PET-OMAD-S (machine-learned potential) gives LiPt2 (space group Fd-3m) a lowest optical phonon at the zone centre (negative if imaginary) of 36.46 cm⁻¹, a mean linear thermal expansion coefficient at 300 K of 6.076 10⁻⁶/K, a mean Grüneisen parameter at 300 K of 1.199, a heat capacity at constant pressure at 300 K of 71.37 J/(mol K) and an entropy at 298.15 K of 109.26 J/(mol K).

PBEsol gives As2Ga3Sb (space group I-4m2) a lowest optical phonon at the zone centre (negative if imaginary) of 56.09 cm⁻¹, a mean linear thermal expansion coefficient at 300 K of 6.425 10⁻⁶/K, a mean Grüneisen parameter at 300 K of 0.752, a heat capacity at constant pressure at 300 K of 141.54 J/(mol K) and an entropy at 298.15 K of 211.14 J/(mol K).

PET-OMAD-S (machine-learned potential) predicts that L12 ZrIr3 (space group Pm-3m) has a lowest optical phonon at the zone centre (negative if imaginary) of 137.6 cm⁻¹, a mean linear thermal expansion coefficient at 300 K of 7.101 10⁻⁶/K, a mean Grüneisen parameter at 300 K of 2.147, a heat capacity at constant pressure at 300 K of 96.64 J/(mol K) and an entropy at 298.15 K of 139.60 J/(mol K).

PBEsol predicts that AlB2-type YB2 (space group P6/mmm) (at 8 GPa) has a lowest optical phonon at the zone centre (negative if imaginary) of 375.1 cm⁻¹, a mean linear thermal expansion coefficient at 300 K of 4.526 10⁻⁶/K, a thermal expansion coefficient across the c axis at 300 K of 3.653 10⁻⁶/K, a thermal expansion coefficient along the c axis at 300 K of 6.273 10⁻⁶/K, a mean Grüneisen parameter at 300 K of 1.066 and a heat capacity at constant pressure at 300 K of 52.95 J/(mol K). In experiments on YB2 (AlB2 type, P6/mmm) at ambient pressure, the linear thermal expansion coefficient is 8.5 10⁻⁶/K (along c, 293 to 873 K). In experiments on YB2 (P6/mmm) at ambient pressure, the linear thermal expansion coefficient is 8.5 10⁻⁶/K (along c, 300 to 900 K) and the linear thermal expansion coefficient is 9.4 10⁻⁶/K (in the basal plane, 300 to 900 K).

PET-OMAD-S (machine-learned potential) predicts that CaAl2Si2-type As2BaMg2 (space group P-3m1) has a lowest optical phonon at the zone centre (negative if imaginary) of 91.12 cm⁻¹, a mean linear thermal expansion coefficient at 300 K of 13.35 10⁻⁶/K, a thermal expansion coefficient across the c axis at 300 K of 14.49 10⁻⁶/K, a thermal expansion coefficient along the c axis at 300 K of 11.07 10⁻⁶/K, a mean Grüneisen parameter at 300 K of 1.260 and a heat capacity at constant pressure at 300 K of 119.65 J/(mol K).

PET-OMAD-S (machine-learned potential) gives ordered InP0.5Sb0.5 (space group P3m1) a lowest optical phonon at the zone centre (negative if imaginary) of 37.03 cm⁻¹, a mean linear thermal expansion coefficient at 300 K of 5.703 10⁻⁶/K, a thermal expansion coefficient across the c axis at 300 K of 5.405 10⁻⁶/K, a thermal expansion coefficient along the c axis at 300 K of 6.300 10⁻⁶/K, a mean Grüneisen parameter at 300 K of 0.649 and a heat capacity at constant pressure at 300 K of 47.28 J/(mol K).